DFT results

Task: estimate the PET-OMAD-S (machine-learned potential) result for YPt5 [P6/mmm].
Answer: enthalpy of formation -0.66 eV per atom

Task: estimate the GGA-PBE result for trigonal HfWSi [#156].
Answer: enthalpy of formation 0.04 eV per atom

Q: What does r2SCAN+D3 give for ZrIrSb [F-43m]?
A: The enthalpy of formation is -1.11 eV per atom.

Q: What does r2SCAN+rVV10 give for cubic Cs2NaRhCl6 [#225]?
A: The enthalpy of formation is -1.80 eV per atom.

Q: What does GGA-PBEsol give for tetragonal VZr2CN2 [#107]?
A: The enthalpy of formation is -1.28 eV per atom.

Q: What does r2SCANh give for tetragonal Cs2NbSF5 [#107]?
A: The enthalpy of formation is -2.98 eV per atom.

Task: estimate the r²SCAN result for Ti3WC4 [R-3m].
Answer: enthalpy of formation -0.75 eV per atom

In the lab, SrS (Fm-3m) shows a formation enthalpy of -473 kJ/mol (298 K, thermochemical tables).
Task: estimate the LDA result for rock-salt strontium sulfide.
Answer: enthalpy of formation -2.33 eV per atom

Q: What does r²SCAN give for BeNH [P4/nmm]?
A: The enthalpy of formation is -0.88 eV per atom.

Q: What does r2SCAN+rVV10 give for tetragonal Sr2AgO2I2 [#139]?
A: The enthalpy of formation is -1.86 eV per atom.

Task: estimate the r²SCAN result for monoclinic NiAuSnBi [#11] (no spin).
Answer: enthalpy of formation -0.10 eV per atom

Q: What does r2SCAN+rVV10 give for monoclinic Rb2PaF7 [#15]?
A: The enthalpy of formation is -3.80 eV per atom.

Q: What does r²SCAN give for orthorhombic Ca2GdF7 [#71]?
A: The enthalpy of formation is -4.22 eV per atom.

Q: What does r2SCAN+rVV10 give for orthorhombic CsIO2F2 [#29]?
A: The enthalpy of formation is -1.60 eV per atom.

Task: estimate the r²SCAN result for orthorhombic In2Ga2Si3O10 [#43].
Answer: enthalpy of formation -2.33 eV per atom

Task: estimate the r²SCAN result for tetragonal UNiAs2 [#129].
Answer: enthalpy of formation -0.77 eV per atom

Q: What does HSE06 give for orthorhombic MgSbAs [#24]?
A: The enthalpy of formation is -0.33 eV per atom.

Q: What does GGA-PBE give for rhombohedral Rb2C6H [#166]?
A: The enthalpy of formation is -0.04 eV per atom.

Task: estimate the r²SCAN result for tetragonal BaCd2Ge2 [#139].
Answer: enthalpy of formation -0.42 eV per atom

Task: estimate the r²SCAN result for PbYCuS3 [Pnma].
Answer: enthalpy of formation -1.31 eV per atom

Task: estimate the r²SCAN result for hexagonal NbCu [#194].
Answer: enthalpy of formation 0.56 eV per atom

Task: estimate the LDA result for tetragonal KAgPb3 [#107].
Answer: enthalpy of formation -0.10 eV per atom

Task: estimate the HSE06 result for monoclinic ordered Cs0.5Na0.5CdI3 [#5].
Answer: enthalpy of formation -1.05 eV per atom

Q: What does r²SCAN give for MgNiZnSn [F-43m]?
A: The enthalpy of formation is 0.04 eV per atom.

Q: What does r²SCAN give for rhombohedral Li4PtZnGe2 [#160]?
A: The enthalpy of formation is -0.50 eV per atom.

Q: What does r2SCAN+rVV10 give for monoclinic CsInBr3 [#14]?
A: The enthalpy of formation is -1.39 eV per atom.

Task: estimate the r2SCAN+rVV10 result for ScYAlN3 [P3m1].
Answer: enthalpy of formation -1.80 eV per atom

Q: What does r²SCAN give for trigonal LuYO2S [#156]?
A: The enthalpy of formation is -3.48 eV per atom.

Task: estimate the r²SCAN result for tetragonal HgInAlTe4 [#82].
Answer: enthalpy of formation -0.45 eV per atom

Q: What does HSE06 give for rhombohedral CdSnTeO6 [#146]?
A: The enthalpy of formation is -1.19 eV per atom.

Task: estimate the PET-OMat-S (machine-learned potential) result for RuIrSi2 [P4/mmm].
Answer: enthalpy of formation -0.44 eV per atom

Task: estimate the r²SCAN result for AgBeAlO3 [R3m].
Answer: enthalpy of formation -2.43 eV per atom